{"formula": "perovskite KMgF3", "sg": "Pm-3m, #221", "xc": "DFT-PBEsol", "modulus of rigidity (Hill average) [GPa]": 47.90, "Hill-averaged Young's modulus [GPa]": 118.4, "second-order elastic constant C11 [GPa]": 141.8, "second-order elastic constant C12 [GPa]": 41.00, "second-order elastic constant C44 [GPa]": 46.31, "observed": "shear modulus = 48.86 GPa (perovskite, single crystal, 298 K, Hill average of single-crystal constants, ultrasonic pulse), C11 = 138 GPa, C12 = 43.6 GPa, C44 = 49.83 GPa"}
{"formula": "Li3As", "sg": "P63/mmc", "xc": "PET-OMAD-S (machine-learned potential)", "modulus of rigidity (Hill average) [GPa]": 30.01, "Hill-averaged Young's modulus [GPa]": 69.78, "second-order elastic constant C11 [GPa]": 88.11, "second-order elastic constant C12 [GPa]": 17.24, "second-order elastic constant C13 [GPa]": 1.29, "second-order elastic constant C33 [GPa]": 94.59}
{"formula": "SnSi3", "sg": "P-4m2, #115", "xc": "DFT-PBEsol", "modulus of rigidity (Hill average) [GPa]": 45.76, "Hill-averaged Young's modulus [GPa]": 114.3, "second-order elastic constant C11 [GPa]": 142.9, "second-order elastic constant C12 [GPa]": 31.16, "second-order elastic constant C13 [GPa]": 53.08, "second-order elastic constant C33 [GPa]": 122.0}
{"formula": "zinc-blende AlAs", "sg": "F-43m", "xc": "DFT-PBEsol", "modulus of rigidity (Hill average) [GPa]": 39.75, "Hill-averaged Young's modulus [GPa]": 100.7, "second-order elastic constant C11 [GPa]": 107.7, "second-order elastic constant C12 [GPa]": 54.16, "second-order elastic constant C44 [GPa]": 51.79, "observed": "shear modulus = 44 GPa, Young's modulus = 116 GPa, C11 = 119.3 GPa (zinc blende, 300 K), C12 = 57.5 GPa (zincblende), C44 = 59.4 GPa (cubic, 298 K)"}
{"formula": "vacancy-ordered double perovskite Rb2PtCl6", "sg": "Fm-3m", "case": "on the lattice of Cs2PtCl6", "xc": "DFT-r2SCAN", "modulus of rigidity (Hill average) [GPa]": 5.54, "Hill-averaged Young's modulus [GPa]": 13.24, "second-order elastic constant C11 [GPa]": 14.08, "second-order elastic constant C12 [GPa]": 3.79, "second-order elastic constant C44 [GPa]": 5.82}
{"formula": "Li2CaGeO4", "sg": "I-42m, #121", "xc": "DFT-PBEsol", "modulus of rigidity (Hill average) [GPa]": 47.30, "Hill-averaged Young's modulus [GPa]": 120.5, "second-order elastic constant C11 [GPa]": 217.2, "second-order elastic constant C12 [GPa]": 50.97, "second-order elastic constant C13 [GPa]": 64.92}
{"formula": "vacancy-ordered double perovskite Cs2PtCl6", "sg": "Fm-3m, #225", "xc": "DFT-PBEsol", "modulus of rigidity (Hill average) [GPa]": 6.74, "Hill-averaged Young's modulus [GPa]": 16.96, "second-order elastic constant C11 [GPa]": 18.94, "second-order elastic constant C12 [GPa]": 8.09, "second-order elastic constant C44 [GPa]": 7.79}
{"formula": "rocksalt CaS", "sg": "Fm-3m, #225", "xc": "DFT-PBEsol", "modulus of rigidity (Hill average) [GPa]": 42.14, "Hill-averaged Young's modulus [GPa]": 103.0, "second-order elastic constant C11 [GPa]": 139.2, "second-order elastic constant C12 [GPa]": 23.13, "second-order elastic constant C44 [GPa]": 33.95}
{"formula": "Zn4Se3O", "sg": "P-43m, #215", "xc": "DFT-PBEsol", "modulus of rigidity (Hill average) [GPa]": 28.97, "Hill-averaged Young's modulus [GPa]": 77.28, "largest normal-mode wavenumber at the simulation cell's Brillouin-zone center [cm⁻¹]": 368.3, "mixing enthalpy with respect to F-43m ZnSe and F-43m ZnO [meV atom⁻¹]": 108.7, "ν (Hill average)": 0.334, "v_L (polycrystal) [km/s]": 4.584}
{"formula": "SnSi3C4", "sg": "P3m1, #156", "xc": "GFN1-xTB (tight binding)", "modulus of rigidity (Hill average) [GPa]": 118.8, "Hill-averaged Young's modulus [GPa]": 297.1, "second-order elastic constant C11 [GPa]": 394.8, "second-order elastic constant C12 [GPa]": 128.6, "second-order elastic constant C13 [GPa]": 80.74}
{"formula": "TiW2", "sg": "P-3m1, #164", "xc": "EAM (force field)", "modulus of rigidity (Hill average) [GPa]": 98.90, "Hill-averaged Young's modulus [GPa]": 254.3, "second-order elastic constant C11 [GPa]": 350.2, "second-order elastic constant C12 [GPa]": 128.5, "second-order elastic constant C13 [GPa]": 112.4, "second-order elastic constant C33 [GPa]": 370.3}
{"formula": "Li2MgAg3", "sg": "P-3m1, #164", "xc": "PET-OMAD-S (machine-learned potential)", "modulus of rigidity (Hill average) [GPa]": 16.45, "Hill-averaged Young's modulus [GPa]": 44.84, "largest normal-mode wavenumber at the simulation cell's Brillouin-zone center [cm⁻¹]": 361.7, "mixing enthalpy with respect to Pm-3m MgAg and Pm-3m LiAg [meV atom⁻¹]": 1.612, "ν (Hill average)": 0.363, "v_L (polycrystal) [km/s]": 3.499}
{"formula": "HfTi7N8", "sg": "P2/m, #10", "xc": "GFN1-xTB (tight binding)", "modulus of rigidity (Hill average) [GPa]": 107.9, "Hill-averaged Young's modulus [GPa]": 279.3}
{"formula": "HfZrSi2O8", "sg": "I-4m2", "xc": "PET-OMAD-S (machine-learned potential)", "modulus of rigidity (Hill average) [GPa]": 103.6, "Hill-averaged Young's modulus [GPa]": 268.3, "largest normal-mode wavenumber at the simulation cell's Brillouin-zone center [cm⁻¹]": 993.3, "mixing enthalpy with respect to I41/amd HfSiO4 and I41/amd ZrSiO4 [meV atom⁻¹]": 0.345, "ν (Hill average)": 0.294, "v_L (polycrystal) [km/s]": 7.824}
{"formula": "ScInN2", "sg": "P3m1, #156", "xc": "PET-OMat-S+D3(BJ) (machine-learned potential)", "modulus of rigidity (Hill average) [GPa]": 47.42, "Hill-averaged Young's modulus [GPa]": 127.3, "second-order elastic constant C11 [GPa]": 216.4, "second-order elastic constant C12 [GPa]": 114.5, "second-order elastic constant C13 [GPa]": 101.4, "second-order elastic constant C33 [GPa]": 159.8}
{"formula": "Si2CSn", "sg": "Fmm2, #42", "case": "-1% [001] uniaxial strain", "xc": "DFT-PBEsol", "modulus of rigidity (Hill average) [GPa]": 51.97, "Hill-averaged Young's modulus [GPa]": 133.2, "E_strain [meV atom⁻¹]": 0.811, "stress along the uniaxial loading direction (positive for tension) [GPa]": -1.385, "ν (Hill average)": 0.282, "v_L (polycrystal) [km/s]": 6.381}
{"formula": "rocksalt MgSe", "sg": "Fm-3m, #225", "case": "+3.6% shear deformation between [110] and [001]", "xc": "DFT-PBEsol", "modulus of rigidity (Hill average) [GPa]": 44.30, "Hill-averaged Young's modulus [GPa]": 108.3, "E_strain [meV atom⁻¹]": 3.518, "τ [GPa]": 1.546, "ν (Hill average)": 0.223}
{"formula": "scheelite-type SrMoO4", "sg": "I41/a, #88", "xc": "DFT-PBEsol", "modulus of rigidity (Hill average) [GPa]": 33.68, "Hill-averaged Young's modulus [GPa]": 87.43, "second-order elastic constant C11 [GPa]": 120.2, "second-order elastic constant C12 [GPa]": 62.00, "second-order elastic constant C13 [GPa]": 46.10, "second-order elastic constant C33 [GPa]": 104.4, "observed": "shear modulus = 33.4 GPa (Hill average from single-crystal elastic constants, ultrasonic pulse), Young's modulus = 87 GPa, C11 = 119 GPa (ultrasound velocities), C12 = 62 GPa (ultrasound velocities), C13 = 48 GPa (ultrasound velocities), C33 = 104 GPa (ultrasound velocities)"}
{"formula": "CsCl-type NiAl", "xc": "PET-OMAD-S (machine-learned potential)", "modulus of rigidity (Hill average) [GPa]": 61.54, "Hill-averaged Young's modulus [GPa]": 163.1, "second-order elastic constant C11 [GPa]": 187.7, "second-order elastic constant C12 [GPa]": 139.6, "second-order elastic constant C44 [GPa]": 113.2, "ν (Hill average)": 0.325, "observed": "shear modulus = 71.5 GPa (polycrystal, 295 K), Young's modulus = 206 GPa (B2), C11 = 204.6 GPa (single crystal), C12 = 135.4 GPa (single crystal), C44 = 112 GPa (B2, single crystal, 298 K), Poisson's ratio = 0.313 (polycrystal, 295 K)"}
{"formula": "Cd2Hg2SeSTe2", "sg": "Pmm2, #25", "case": "(1,1) superlattice", "xc": "PET-OMat-S (machine-learned potential)", "modulus of rigidity (Hill average) [GPa]": 13.48, "Hill-averaged Young's modulus [GPa]": 36.29}
{"formula": "rocksalt CsF", "xc": "DFT-PBE", "modulus of rigidity (Hill average) [GPa]": 9.53, "Hill-averaged Young's modulus [GPa]": 24.80, "second-order elastic constant C11 [GPa]": 37.43, "second-order elastic constant C12 [GPa]": 12.57, "second-order elastic constant C44 [GPa]": 7.97, "ν (Hill average)": 0.302, "observed": "shear modulus = 9.61 GPa (NaCl structure, polycrystal, 298 K, Voigt-Reuss-Hill average of single-crystal constants, from single-crystal elastic constants), Young's modulus = 25.41 GPa (NaCl structure, polycrystal, 298 K, Voigt-Reuss-Hill average of single-crystal constants, from single-crystal elastic constants), C11 = 44.06 GPa (NaCl structure, single crystal, 298 K, adiabatic, ultrasonic), C12 = 15.4 GPa (rocksalt), C44 = 7.58 GPa (rocksalt), Poisson's ratio = 0.323 (NaCl structure, polycrystal, 298 K, Voigt-Reuss-Hill average of single-crystal constants, from single-crystal elastic constants)"}
{"formula": "TiSiO4", "sg": "I-4m2, #119", "xc": "MACE-MPA-0 (machine-learned potential)", "remark": "doubtful: the cell's symmetry or starting geometry may have kept it from a lower structure", "modulus of rigidity (Hill average) [GPa]": 26.73, "Hill-averaged Young's modulus [GPa]": 73.93}
{"formula": "LiPdIn2", "sg": "Fm-3m, #225", "xc": "PET-OMAD-S (machine-learned potential)", "modulus of rigidity (Hill average) [GPa]": 25.79, "Hill-averaged Young's modulus [GPa]": 69.69, "second-order elastic constant C11 [GPa]": 88.80, "second-order elastic constant C12 [GPa]": 72.63, "second-order elastic constant C44 [GPa]": 53.14, "ν (Hill average)": 0.351}
{"formula": "LaScO3", "sg": "P-6m2, #187", "xc": "DFT-PBEsol", "modulus of rigidity (Hill average) [GPa]": 37.24, "Hill-averaged Young's modulus [GPa]": 101.0, "second-order elastic constant C11 [GPa]": 157.3, "second-order elastic constant C12 [GPa]": 104.1, "second-order elastic constant C13 [GPa]": 51.23}
{"formula": "HgZnS2", "sg": "P3m1", "xc": "DFT-PBE", "modulus of rigidity (Hill average) [GPa]": 21.52, "Hill-averaged Young's modulus [GPa]": 57.40, "second-order elastic constant C11 [GPa]": 81.71, "second-order elastic constant C12 [GPa]": 42.96}
{"formula": "zincblende CdSe", "sg": "F-43m, #216", "case": "under 2 GPa pressure", "xc": "DFT-PBEsol", "modulus of rigidity (Hill average) [GPa]": 14.05, "Hill-averaged Young's modulus [GPa]": 39.16, "second-order elastic constant C11 [GPa]": 71.52, "second-order elastic constant C12 [GPa]": 56.23, "second-order elastic constant C44 [GPa]": 21.09, "observed": "CdSe (F-43m): Young's modulus = 53 GPa (film, on GaSb (211)B substrate, nanoindentation); CdSe (P63mc) at ambient pressure: shear modulus = 15.3 GPa"}
{"formula": "NiCuAl2", "sg": "P4/mmm, #123", "xc": "PET-OMat-S (machine-learned potential)", "modulus of rigidity (Hill average) [GPa]": 56.41, "Hill-averaged Young's modulus [GPa]": 149.0, "second-order elastic constant C11 [GPa]": 248.3, "second-order elastic constant C12 [GPa]": 45.68, "second-order elastic constant C13 [GPa]": 123.7, "second-order elastic constant C33 [GPa]": 166.4}
{"formula": "B2 MgAg", "case": "under 10 GPa pressure", "xc": "PET-OMAD-S (machine-learned potential)", "modulus of rigidity (Hill average) [GPa]": 41.03, "Hill-averaged Young's modulus [GPa]": 110.0, "second-order elastic constant C11 [GPa]": 135.4, "second-order elastic constant C12 [GPa]": 104.1, "second-order elastic constant C44 [GPa]": 76.41, "ν (Hill average)": 0.340, "observed": "MgAg (beta', Pm-3m) at ambient pressure: C11 = 83.8 GPa (single crystal, 300 K), C12 = 57.65 GPa (single crystal, 200 K); MgAg (Pm-3m) at ambient pressure: C44 = 47.55 GPa (single crystal, 300 K, ultrasonic pulse-echo)"}
{"formula": "AlSb", "xc": "DFT-PBEsol", "modulus of rigidity (Hill average) [GPa]": 29.17, "Hill-averaged Young's modulus [GPa]": 74.08, "second-order elastic constant C11 [GPa]": 80.71, "second-order elastic constant C12 [GPa]": 40.14, "second-order elastic constant C44 [GPa]": 37.21, "observed": "shear modulus = 31.9 GPa, Young's modulus = 83 GPa (polycrystal, 298 K), C11 = 89.39 GPa (sphalerite, 300 K, ultrasonic wave propagation), C12 = 43.41 GPa (zinc blende, 300 K), C44 = 41 GPa"}
{"formula": "CdGeN2", "sg": "R-3m, #166", "xc": "PET-OMAD-S (machine-learned potential)", "modulus of rigidity (Hill average) [GPa]": 72.72, "Hill-averaged Young's modulus [GPa]": 192.7, "second-order elastic constant C11 [GPa]": 341.0, "second-order elastic constant C12 [GPa]": 120.7, "second-order elastic constant C13 [GPa]": 96.59, "second-order elastic constant C33 [GPa]": 338.3}
{"formula": "AlB2P3", "sg": "I-4m2, #119", "xc": "DFT-PBE", "modulus of rigidity (Hill average) [GPa]": 95.23, "Hill-averaged Young's modulus [GPa]": 227.6, "second-order elastic constant C11 [GPa]": 263.9, "second-order elastic constant C12 [GPa]": 28.09, "second-order elastic constant C13 [GPa]": 69.12}
{"formula": "Pt4Bi7Sb", "sg": "R3", "xc": "SevenNet-l3i5 (machine-learned potential)", "modulus of rigidity (Hill average) [GPa]": 14.25, "Hill-averaged Young's modulus [GPa]": 40.55, "second-order elastic constant C11 [GPa]": 104.5, "second-order elastic constant C12 [GPa]": 77.45, "second-order elastic constant C13 [GPa]": 78.20, "second-order elastic constant C33 [GPa]": 111.0}